Calculated properties

As measured, MgAg (Pm-3m) has a volume of 16.85 Å³/atom (diffraction). PBE+D3(BJ) predicts that B2 MgAg [Pm-3m] has a cell volume per atom of 17.4 Å³/atom. DFT (r2SCAN) predicts that monoclinic Li3CoMnO5 [C2/m] has a cell volume per atom of 8.1 Å³/atom.